{"compound": "Cs₈H₅F₃", "space_group": "R3̄m, #166", "method": "r2SCAN+rVV10", "average volume per atom [Å3/atom]": 28.9}
{"compound": "Au₂CsAs", "space_group": "Cmcm, #63", "method": "r2SCAN+rVV10", "average volume per atom [Å3/atom]": 32.0}
{"compound": "hexagonal lithium phosphide", "system": "external pressure of 12 GPa", "method": "PBEsol", "average volume per atom [Å3/atom]": 12.0, "experiment": "Li3P (P63/mmc) at ambient pressure: volume 14.63 Å³/atom (167 K, diffraction)"}
{"compound": "C₈H₄N₂S₂", "space_group": "P2₁/c, #14", "system": "external pressure of 3 GPa", "method": "r2SCAN+D4", "average volume per atom [Å3/atom]": 10.1, "experiment": "C8H4N2S2 (P21/c) at ambient pressure: volume 11.69 Å³/atom (153 K, diffraction)"}
{"compound": "NpP2ClO8", "space_group": "C2/m", "method": "r2SCAN", "average volume per atom [Å3/atom]": 16.7}
{"compound": "C₅H₇N₂O₃PZn", "space_group": "P2₁/c, #14", "method": "r2SCAN+rVV10", "average volume per atom [Å3/atom]": 9.7, "experiment": "volume 10.29 Å³/atom (293 K, diffraction)"}
{"compound": "BAs₀.₅₂₄P₀.₄₇₆O₄", "space_group": "I4̄, #82", "system": "randomly substituted solid solution", "method": "r2SCAN", "average volume per atom [Å3/atom]": 11.0}
{"compound": "PbSiGe6", "space_group": "I-4", "method": "r2SCAN", "average volume per atom [Å3/atom]": 24.3}
{"compound": "Mn₄SiO₇TeBr₂", "space_group": "P2₁/m, #11", "method": "r2SCAN+U+rVV10", "average volume per atom [Å3/atom]": 15.2, "experiment": "volume 15.41 Å³/atom (293 K, diffraction)"}
{"compound": "HfTiIr6", "space_group": "Fm-3m", "method": "HSE12s", "average volume per atom [Å3/atom]": 14.6}
{"compound": "RbFeP3O9", "space_group": "P1", "method": "r2SCAN+U", "average volume per atom [Å3/atom]": 16.0}
{"compound": "MoNb₂Ta", "space_group": "F4̄3m, #216", "method": "r2SCAN", "average volume per atom [Å3/atom]": 17.3}
{"compound": "AlGa₂Zr₅", "space_group": "I4/mcm, #140", "method": "r2SCAN", "average volume per atom [Å3/atom]": 20.7}
{"compound": "Cd₂MgBr₆", "space_group": "C2/m, #12", "method": "r2SCAN+rVV10", "average volume per atom [Å3/atom]": 28.1}
{"compound": "ordered Si₀.₂₅Ge₀.₇₅", "space_group": "R3m, #160", "system": "biaxially strained by -1.5% in the (0001) plane", "method": "GFN1-xTB (tight binding)", "average volume per atom [Å3/atom]": 23.3}
{"compound": "GaPtLaSi", "space_group": "Cmcm, #63", "method": "rev-vdW-DF2", "average volume per atom [Å3/atom]": 20.7}